| Compound | Symmetry | Functional | K0 [GPa] | observed |
|---|---|---|---|---|
| Y₂Cr₃S₁₂ | P1̄ | DFT (r2SCAN) | 52 | - |
| MnFeAl | I4mm | PET-OMat-S (machine-learned potential) | 152 | - |
| δ-gallium(II) selenide | P6₃mc | r2SCAN+D4 | 31 | GaSe (P-6m2): bulk modulus 34 GPa (give or take 2, by compression) |
| Ba2ZnNAs | P21/m | PET-OMat-S (machine-learned potential) | 42 | - |